formula, space group, case, theory, remark, result, experiment
CaYBiSe4, P2/m, at 300 K, r2SCAN+rVV10, -, κ_ph 3.3 W m-1 K-1; k_L (no isotope scattering) 3.3 W m-1 K-1; lattice thermal conductivity including grain-boundary scattering (100 nm grains) 2.3 W m-1 K-1; lattice thermal diffusivity 2.3 mm²/s; constant-volume volumetric heat capacity ρc_v 1.41 MJ/(m³ K); heat-capacity-weighted anharmonic linewidth-to-frequency ratio in percent 1.7, -
monoclinic TiAgIn intermetallic, "C2/m, no. 12", "(100) surface, 21.4 Å thick film", PBEsol+DMFT, -, largest paramagnetic-state d-shell local moment at long times 0.821 μB; largest instantaneous d-shell moment m_inst 1.812 μB; effective mass enhancement 1.675, -
orthorhombic lead gadolinium nickel oxide (PbGd2NiO5), "Immm, no. 71", -, DFT (PBEsol), -, formation enthalpy -2.3 eV per atom, -
orthorhombic B1 Cl1 F4 Ra1, "Pmn21, no. 31", -, DFT (r2SCAN), -, formation enthalpy -3.4 eV per atom, -
monoclinic lutetium yttrium oxide (LuY15O24), "C2, no. 5", -, DFT (r2SCAN), -, root mean square displacement (RMSD) of O along the crystallographic a axis at 298 K 0.075 angstrom; b-axis RMS displacement of O at 298 K 0.075 angstrom; square root of the c-axis mean-square displacement (MSD) of O at 298 K 0.075 angstrom, -
rhombohedral lithium silver bismuth chloride (LiAg2BiCl6), "R3, no. 146", -, DFT (r2SCAN), -, atomic volume 24 A^3/atom, -
tetragonal Fe4Pd4Ni intermetallic, "I4/mmm, no. 139", -, EAM (force field), -, polycrystalline shear modulus in the Voigt-Reuss-Hill approximation 50.22 GPa; VRH Young's modulus 137.1 GPa; elastic stiffness coefficient c11 256.7 GPa; elastic stiffness coefficient c12 100.8 GPa; elastic stiffness coefficient c13 152.5 GPa; elastic stiffness coefficient c33 199.7 GPa, -
monoclinic C6H18N2O10Te2V2, "P21/c, no. 14", -, r2SCAN+U+rVV10, -, formation enthalpy -0.7 eV per atom, -
orthorhombic LaScZn3 intermetallic, "Cmcm, no. 63", -, DFT (r2SCAN), -, nearest-neighbour spacing d(Zn–Zn) 2.59 angstrom; Sc–Zn nearest-neighbor distance 2.84 angstrom; La–Zn nearest-neighbor distance 3.16 angstrom, -
fluorite CaF2, -, F_i–Y_Ca pair, DFT (r2SCAN), the host may rearrange around Y_Ca–F_i(-1), E(0/1-) - E_VBM 7.93 eV, -
ZnNi2WO6, R3, -, r2SCAN+U, without LO-TO splitting, top zone-centre optical mode 811 cm⁻¹, -
monoclinic yttrium molybdenum oxide (Y2Mo4O15), "P21/c, no. 14", -, MS2, -, lattice parameter a 6.815 angstrom; unit-cell parameter b 9.600 angstrom; c-axis lattice parameter 10.617 angstrom; beta 105.15 deg, "a = 6.811, b = 9.583, c = 10.512 Å (monoclinic, single crystal, 293 K, single-crystal X-ray diffraction, on the paper's own axes)"
PuB12, Fm-3m, -, DFT (r2SCAN), -, maximum spin moment within an atomic sphere 4.32 μB, -
cubic YScZn4 intermetallic, "F-43m, no. 216", -, DFT (r2SCAN), -, Im ε_inter at ħω = 0.5 eV 79; Im ε_inter at ħω = 0.75 eV 74; Im ε_inter at ħω = 1 eV 43; Im ε_inter at ħω = 1.25 eV 28; Im ε_inter at ħω = 1.5 eV 24; Im ε_inter at ħω = 2 eV 13, -
trigonal B2 K3 O6 Y1, "P-3m1, no. 164", -, r2SCAN shifted to the HSE06 gap, -, RI (long-wavelength limit) 1.61; high-frequency dielectric constant 2.60; n(589 nm) 1.63; long-wavelength birefringence 0.037; birefringence at 589 nm 0.039; V_d 58, -
orthorhombic As1 Bi1 Ca2 O6, "Cmc21, no. 36", "H_i defect, growth conditions most conducive to defect formation", r2SCAN with HSE06 band edges, -, formation energy with the Fermi level at midgap 1.13 eV, -
orthorhombic Cl9 Nb2 S4 Tl5, "Immm, no. 71", -, hybrid DFT (HSE06), -, calculated band gap 2.4 eV, -
β-GaO(OH), -, electron transport, HSE06 + spin-orbit coupling, -, highest power factor normalised by the relaxation time at 300 K 2.4 ×10¹⁰ W/(m K² s); highest power factor normalised by the relaxation time at 600 K 6.5 ×10¹⁰ W/(m K² s); highest power factor normalised by the relaxation time at 900 K 12 ×10¹⁰ W/(m K² s), -
orthorhombic Cu2 S2 Se2 Si1 Zn1, "Fmm2, no. 42", at 8 gigapascals, hybrid DFT (HSE06), -, calculated band gap 2.4 eV, -
tetragonal magnesium zinc oxide (MgZnO2), "P4/mmm, no. 123", +1.5% [110] uniaxial strain, BEEF-vdW, -, atomic volume 10 A^3/atom, -
orthorhombic gold lead phosphide (Au2PbP2), "Cmcm, no. 63", -, DFT (r2SCAN), -, modulus of rigidity (G) 31.0 GPa; E-modulus 83.7 GPa; lateral contraction ratio ν 0.35; calculated density 10.4 g/cc; hydrostatic bulk modulus 88.3 GPa; universal anisotropy factor A_U 2.6, -
"Si0.09375Ge0.90625/GaAs0.125P0.625Sb0.25 heterojunction, (110) orientation, at the in-plane lattice constant of Si0.09375Ge0.90625", -, -, HSE06 + spin-orbit coupling, this method failed a lab check: barrier for electrons, conduction band discontinuity ΔE_c (positive if higher in the second layer) 0.312 eV, -
a-In0.5Ga0.3Ge0.2O1.6, -, -, r2SCAN+rVV10, a learned potential made the glass; this method failed its lab check; its conductivities tend to be low, Allen–Feldman thermal conductivity κ_AF at 300 K 0.755 W m-1 K-1; heat diffusivity at 300 K 0.305 mm²/s, -
CoPt2Ni8, C2/m, +0.5% biaxial strain in the (010) plane, DFT (r2SCAN), -, average DOS within approximately ±0.4 eV of the Fermi level 1.071 states/eV per atom; spin polarization near E_F -70.49 %; maximum local spin moment 2.044 μB, -
TaPtS2Te2, P2/m, -, vdW-DF-cx, -, formation enthalpy -0.5 eV per atom, -
orthorhombic C1 O3 Sr1, "Ama2, no. 40", -, DFT (r2SCAN), -, atomic volume 14 A^3/atom, C1 O3 Sr1 (Pnma): volume = 12.95 Å³/atom (diffraction)
triclinic C6H28N6S6Pb2, "P-1, no. 2", -, DFT (PBEsol), -, frequency of the lowest Γ-point optical mode (negative values denote imaginary frequencies) 27.24 cm⁻¹; average ε_∞ 3.782; directionally averaged long-wavelength refractive index 1.945, -
hexagonal scandium boride (Sc2B), "P-6m2, no. 187", -, DFT (r2SCAN), -, atomic volume 17 A^3/atom, -
orthorhombic As1 Lu1 Se1, "Pnma, no. 62", electron transport, r2SCAN + spin-orbit coupling, "The undoped crystal's own electrons and holes change the coefficient by 10 μV/K or more up to 10¹⁹ per cm³ at 300 K, up to 10²⁰ at 600 K and up to 10²⁰ at 900 K, and the second set's often at heavier doping and lower temperature too. Those values hang on the gap, and on giving electrons and holes the same relaxation time. r2SCAN usually makes a gap too narrow", maximum power factor divided by relaxation time at 900 K with a Seebeck coefficient magnitude of at least 100 μV/K 120 ×10¹⁰ W/(m K² s), -
tetragonal copper titanium sulfide (Cu3TiS4), "I-42m, no. 121", -, DFT (r2SCAN), -, elastic tensor component C11 97.2 GPa; elastic tensor component C12 77.9 GPa; elastic tensor component C13 78.6 GPa; elastic tensor component C33 102 GPa; elastic tensor component C44 18.4 GPa; elastic tensor component C66 20.0 GPa, -
orthorhombic cesium thallium magnesium chloride (CsTl2MgCl5), "Immm, no. 71", -, r2SCAN+rVV10, -, mean Cs Bader volume 37.6 Å^3; mean Tl Bader volume 32.2 Å^3; mean Mg Bader volume 5.4 Å^3; mean Cl Bader volume 31.2 Å^3, -
monoclinic yttrium beryllium silicide (Y2BeSi2), "C2/m, no. 12", -, DFT (r2SCAN), -, largest site-resolved magnetic moment 0.14 μB; saturation magnetisation μ_0M_s 0.10 T; spin polarization ratio at the Fermi energy (absolute value) 13 %; E(lowest non-FM order) − E(FM) 6 meV per magnetic atom, -